Calculated properties

According to DFT-LDA, HgPbSe [Cmme] has a magnetic moment of 0.00 μB per atom.
According to r2SCAN meta-GGA, the (21̄1̄1) surface of GaGeO₃ [P3̄1m] (remark: perhaps lowered by a distortion) has a surface energy of 1.20 J/m².
According to r2SCAN meta-GGA, zirconium dioxide [P6₂22] (non-spin-polarized) has a density of 2.70 g/cm³ and a cohesive energy of 7.13 eV/atom. In the lab, ZrO2 (phase not stated) shows a density of 6.1 g/cm³ (ceramic, approximate value) and a cohesive energy of 7.6 eV per atom.
According to r2SCAN meta-GGA, LaMnOSb [P4/nmm] has a formation energy of -2.02 eV per atom.
At the HSE06 hybrid DFT level, Cd₂MnTe₃ [P3m1] shows a calculated least direct gap of 2.01 eV and a calculated band gap with spin-orbit coupling of 1.82 eV.
According to r2SCAN meta-GGA, IrRuS₄ [P2₁/c] has a mean Bader charge (Ru) of 0.72 e, a mean Bader charge (Ir) of 0.61 e and a mean Bader charge (S) of -0.33 e.
At the HSEsol level, neodymium scandate [Pnma] shows a formation energy of -3.73 eV per atom.
At the r²SCAN+rVV10 level, BeCl₆Na₂Sn [R3] shows a field gradient Vzz (Be) of 0.97 ×10²¹ V/m², a field gradient's asymmetry (Be) of 0.00, a quadrupole coupling size (Be) of 1.24 MHz, a highest NQR line (Be) of 0.618 MHz, a field gradient Vzz (Sn) of -10.9 ×10²¹ V/m² and a field gradient's asymmetry (Sn) of 0.00.
According to r2SCAN meta-GGA, Ca₂CuPt₃Sb₄ [P4̄m2] has an electrons per atom (filled shells, Sb 5p) of 3.7 and a band centre from the Fermi level (filled shells, Sb 5p) of -3.86 eV.
At the r²SCAN+rVV10 level, Pᵢ in Ge₁₃Sb₁₃Te₃₂ [P1] shows a binding energy of one added P atom of -0.88 eV, a volume that one added P atom takes up of 22.0 Å³ and a change of the cell's net moment with one P atom added of 0.00 μB.
At the r2SCAN meta-GGA level, rubidium hydrogen selenate [P1] shows an elastic constant (C11) of 44.3 GPa, an elastic constant (C12) of 7.5 GPa, an elastic constant (C13) of 15.6 GPa, an elastic constant (C22) of 34.7 GPa, an elastic constant (C23) of 9.2 GPa and an elastic constant (C33) of 37.4 GPa.
According to r2SCAN meta-GGA, BaC₆Te [R3c] has a largest coupling of a longitudinal thickness vibration of 10.1 %, a largest longitudinal piezoelectric strain coefficient of 27.0 pC/N, a largest longitudinal piezoelectric stress coefficient of 1.11 C/m², a largest transverse coefficient e31,f of a clamped film of 0.75 C/m², a largest longitudinal piezoelectric voltage coefficient of 244.6 mV m/N and a largest harvesting figure e31,f²/ε of 5.3 GPa.
According to r²SCAN+U, CrF₈In₂Pb [P1̄] has a field gradient Vzz (Cr) of -0.81 ×10²¹ V/m², a field gradient's asymmetry (Cr) of 0.82, a quadrupole coupling size (Cr) of 2.92 MHz and a highest NQR line (Cr) of 1.62 MHz.
At the HSE06 hybrid DFT level, F₆PbZn₂ [P3̄1m] shows a calculated least direct gap of 6.16 eV.
According to HSE06 + spin-orbit coupling, electrons in yttrium oxynitrate [Pcca] (remark: The electrons are so heavy that they may hop rather than move in bands, which the calculation assumes) has a Seebeck coefficient at 300 K (doping 1e+18 per cm³) of -788 μV/K, a Seebeck coefficient at 300 K (doping 1e+19 per cm³) of -589 μV/K, a Seebeck coefficient at 300 K (doping 1e+20 per cm³) of -391 μV/K and a Seebeck coefficient at 300 K (doping 1e+21 per cm³) of -189 μV/K.
At the r²SCAN+D3(BJ)-ATM level, Mg2SiO4 [I-42d] (remark: without LO-TO splitting) shows a highest zone-center phonon of 958 cm⁻¹. As measured, Mg2SiO4 (spinel, Fd-3m) has a highest zone-centre phonon of 837 cm⁻¹ (powder, micro-Raman).
At the r2SCAN meta-GGA level, Al₁₁LaNi [C2/m] shows a reflectance (450 nm) of 73 %, a reflectance (550 nm) of 75 %, a reflectance (633 nm) of 78 % and a reflectance (650 nm) of 78 %.
According to r²SCAN+rVV10, the (100) surface of SbSeTe [C2/m] (terminated by Te over Se) has a tensile surface stress averaged over directions of 0.5 N/m.
At the HSE06 hybrid DFT level, Au₂Cd₃Zn [P4/mmm] shows a calculated band gap of 0.00 eV.
According to HSE06 hybrid DFT, the (112̄0) surface of Mo₄NbTa₂Ti [R3̄m] (4.5 Å thick film) has a calculated band gap of 0.00 eV.
At the HSE06 hybrid DFT level, AgCuPt [P4/nmm] shows a formation energy of -0.10 eV per atom.
According to r²SCAN with HSE06 band edges, V_Si in BaBe₂O₇Si₂ [Pmn2₁] (remark: further charges may be stable) has an emission width at 300 K (hole capture at charge -3) of 0.92 eV.
According to r²SCAN+rVV10, Cs3Y3ZrS8 [R-3m] has a nearest neighbours (Zr–S) of 2.61 Å, a nearest neighbours (Y–S) of 2.73 Å and a nearest neighbours (Cs–S) of 3.45 Å.
At the DFT (PBEsol) level, Al₂CrIr₂NiTi₂ [P4̄m2] (constrained to the Ti₂CrIr₂NiGa₂ lattice) shows a calculated band gap of 0.00 eV.
According to DFT (PBEsol), BaInBi4 [F-43m] has a density of states within about 0.4 eV of the Fermi level of 0.491 states/eV per atom.
According to r2SCAN meta-GGA, In₃TiZr₅ [P6₃/mcm] has an electrons per atom (filled shells, In 5p) of 2.5 and a band centre from the Fermi level (filled shells, In 5p) of -2.13 eV.
At the r2SCAN meta-GGA level, π-phase Al₉FeMg₃Si₅ shows a formation energy of -0.07 eV per atom.
According to PET-OMat-S (machine-learned potential), AlFe₄Pb₂V [R3̄m] has a lowest optical phonon at the zone centre (negative if imaginary) of 66.69 cm⁻¹.
According to r²SCAN + spin-orbit coupling, electrons in Ba₂SrTe₃ [P3̄m1] has a Seebeck coefficient at 900 K (doping 1e+18 per cm³) of -630 μV/K, a Seebeck coefficient at 900 K (doping 1e+19 per cm³) of -432 μV/K, a Seebeck coefficient at 900 K (doping 1e+20 per cm³) of -239 μV/K and a Seebeck coefficient at 900 K (doping 1e+21 per cm³) of -78 μV/K.
According to HSE06 hybrid DFT, Y8MnFe4Sc3O24 [Cc] has a formation energy of -3.11 eV per atom.
At the r2SCAN meta-GGA level, In₃RhSc₁₂ [P4/mmm] shows a mean Bader charge (Sc) of 0.91 e, a mean Bader charge (Rh) of -3.16 e and a mean Bader charge (In) of -2.38 e.
At the a thermal average over PBEsol's bands (fitted to HSE06's) level, CsErO₂ [P6₃/mmc] shows a holes' conductivity mass on HSE06's bands of 1.523 mₑ.